First-principles data

TmHfS in Pnma; r2SCAN meta-GGA (remark: 4f moments left out; the magnetic order is undecided); magnetic moment per atom: 0.09 μB/atom
HfSeTe in Cm, free-standing 2D crystal, 1 monolayer; PBE+D3(BJ); cleaving energy: 0.45 J/m^2
Au2AgSn in Cmcm, (001) face, 7.4 Å thick layer; r2SCAN meta-GGA (remark: doubtful: it includes the strain energy of another functional's geometry); surface energy: 0.56 J/m^2
ScRu2Si2 in Pbcm, spin polarization neglected; r2SCAN meta-GGA; volume per atom: 14.6 Å³/atom
ZnBeBr4 in I-4; HSE06 hybrid DFT; computed energy band gap: 5.26 eV
Mg2GeTeBr4 in P-3m1; HSE06 hybrid DFT; computed energy band gap: 0.48 eV
ScPt2In in Fm-3m; DFT (PBEsol) (remark: without LO-TO splitting); highest phonon wavenumber at q = 0 (without LO–TO splitting): 221 cm-1
CsAgCl2 in Cmce; r2SCAN meta-GGA; volume per atom: 33.7 Å³/atom; vs lab value: CsAgCl2 (Cmcm): volume = 29.84 Å³/atom (diffraction)
Li2PdSi in F-43m; r2SCAN meta-GGA; minimum plasma energy over polarizations: 7.63 eV; α_sol (flat surface): 17 %; −Re(ε)/Im(ε) at a wavelength of 633 nm: 5.70; spectral reflectance at 633 nm: 91 %; luminous transmittance in daylight (10 nm film): 68 %
LiFeS2 in I222; r2SCAN meta-GGA; crystal density: 2.46 g/cc; signed distance to the hull of all other phases (positive above): 55 meV per atom; cohesion energy: 3.93 eV atom⁻¹
monteponite (cadmium oxide); DFT (PBE) (remark: doubtful); near-Fermi-level density of states (DOS, window half-width ≈ 0.2 eV): 0.045 states/eV per atom
MgZr4C2N3 in P3m1; r2SCAN meta-GGA; volume per atom: 12.8 Å³/atom
Sc2Zr3Bi3 in P63/mcm; DFT (PBE); formation energy: -0.39 eV atom⁻¹
SrBeF4 in P21/c; r2SCAN meta-GGA; formation energy: -3.92 eV atom⁻¹
thorium oxysulfide (ThOS) in P4/nmm; r2SCAN+rVV10; formation energy: -3.41 eV atom⁻¹
monoclinic potassium hexabromorhenate; r2SCAN+rVV10; magnetic moment per atom: 0.00 μB/atom
BiCr3Se6 in C2/m; r2SCAN+rVV10; signed distance to the hull of all other phases (positive above): 39 meV per atom
Ba2CaI3Br3 in P-62m; r2SCAN+rVV10 (remark: without LO-TO splitting); highest phonon wavenumber at q = 0 (without LO–TO splitting): 134 cm-1
KTaF6 in Cmcm; DFT (PBE); magnetic moment per atom: 0.00 μB/atom
kotoite-type magnesium orthoborate; r2SCAN meta-GGA; electron density-of-states effective mass: 0.46 mₑ; electron effective mass in the lightest direction: 0.37 mₑ; m*e along the heaviest axis: 0.53 mₑ; energy separation to the next conduction band at the CBM: 0.96 eV; density of states effective mass of holes mdh: 7.96 mₑ; effective hole mass mh* along the direction of smallest mass: 2.18 mₑ
Sc2GaN3 in P-3m1; PET-OMAD-S (machine-learned potential); orientation-averaged phonon thermal conductivity at 300 K: 10.20 W m⁻¹ K⁻¹; phonon thermal conductivity κph in the plane normal to c at 300 K: 11.34 W m⁻¹ K⁻¹; κL,c(300 K): 7.937 W m⁻¹ K⁻¹; mean phonon thermal conductivity κph at 300 K, excluding phonon-isotope scattering: 10.26 W m⁻¹ K⁻¹
tantalum nitride (TaN) in P-62m, at a pressure of 6 GPa; SevenNet-l3i5 (machine-learned potential); volume per atom: 11.3 Å³/atom; vs lab value: TaN (P-62m) at ambient pressure: volume = 11.34 Å³/atom (diffraction)
CaPd2Ge2 in P4/nmm; r2SCAN meta-GGA; width of the spectral range with hyperbolic behavior: 0.00 eV; C* value in CIELAB colour space: 16; lightness L*: 86; a* value: -3; CIE b*: 16; minimum plasma energy over polarizations: 3.48 eV
AgMo6S8 Chevrel phase, (21-31) face; r2SCAN meta-GGA (remark: perhaps lowered by a distortion); surface energy: 0.60 J/m^2